[BEEF-vdW] Bi3O4Cl [C2/c]: unit cell dimension a = 19.895 angstrom, lattice parameter b = 5.832 angstrom, cell parameter along the c axis = 5.860 angstrom, interaxial angle β = 106.82 degrees
[r2SCAN] Cs7Fe4F15 [P2_1/c]: unit cell dimension a = 7.856 angstrom, lattice parameter b = 11.07 angstrom, cell parameter along the c axis = 11.70 angstrom, lattice parameter β (conventional cell) = 91.96 degrees; vs experiment: a = 7.897, b = 11.077, c = 11.819 Å (diffraction, on the paper's own axes)
[r2SCAN] AuCo2Sn2 [Pmma]: unit cell dimension a = 5.418 angstrom, lattice parameter b = 4.191 angstrom, cell parameter along the c axis = 7.247 angstrom, mass per unit volume = 11.14 g/cm³, average nearest-neighbor distance = 2.607 angstrom
[r2SCAN+D3(BJ)] VOCl [Pmmn]: unit cell dimension a = 3.320 angstrom, lattice parameter b = 3.739 angstrom, cell parameter along the c axis = 7.889 angstrom, mass per unit volume = 3.472 g/cm³, average nearest-neighbor distance = 2.094 angstrom, average bond length from V to its 4 closest atoms = 2.022 angstrom; vs experiment: a = 3.3, b = 3.78, c = 7.91 Å (diffraction, on the paper's own axes), density 3.45 g/cm³ (TiOCl type, single crystal, calculated from lattice constants, X-ray)
[r2SCAN] Hf6TiC7 [R-3m]: unit cell dimension a = 3.255 angstrom, cell parameter along the c axis = 55.69 angstrom
[r2SCAN] Ga3PAsSb [C222]: unit cell dimension a = 5.750 angstrom, lattice parameter b = 17.25 angstrom, cell parameter along the c axis = 5.751 angstrom, mass per unit volume = 5.085 g/cm³, average nearest-neighbor distance = 2.456 angstrom
[PBE+U] braunite (Mn7SiO12): unit cell dimension a = 9.604 angstrom, cell parameter along the c axis = 19.027 angstrom; vs experiment: a = 9.432, c = 18.703 Å (cell quoted from de Villiers)
[rev-vdW-DF2] Pd3Pb [Pm-3m]: unit cell dimension a = 4.080 angstrom; vs experiment: a = 4.024 Å (cubic (fcc))